ordered In₀.₅Al₀.₅Sb(101) surface (#122), terminated by a half-occupied layer of Sb over In by r2SCAN+rVV10 => calculated band gap energy at the crystal face 0.88 eV
Fe7Ni3 (P4/mmm) by r2SCAN, from the optical spectrum => intraband plasma frequency 6.67 eV
PdCrO₂ delafossite by SCAN => length of lattice vector a 2.915 angstrom, cell parameter along the c axis 18.118 angstrom [experiment: a = 2.923, c = 18.093 Å (delafossite, 300 K, hexagonal setting, synchrotron X-ray powder diffraction)]
KTlH₂Cl₄ (#97) by PET-MAD-S 1.6 (machine-learned potential) => softest optical mode frequency at q = 0 (negative if unstable) 38.64 cm-1
Zn₂MnPd₂O₈ (#12) by r2SCAN meta-GGA => energy above the hull (EAH) 39 meV per atom, E_coh 4.03 eV/atom, mass density 6.18 g/cm^3
ordered Ba₀.₅Ca₀.₅AuSn (#164) by r2SCAN meta-GGA => average Bader volume of Ba 29.5 Å^3, average Bader volume of Ca 13.2 Å^3, average Bader volume of Au 30.8 Å^3, average Bader volume of Sn 29.4 Å^3
CaVSeO₆ (#163) by r2SCAN meta-GGA => energy above the hull (EAH) 140 meV per atom, E_coh 4.93 eV/atom, mass density 4.15 g/cm^3
Ca3N (P63/mcm) by r2SCAN+rVV10 => spectral position of the reflectivity minimum 500 nm, R_min at the reflectivity dip 14 %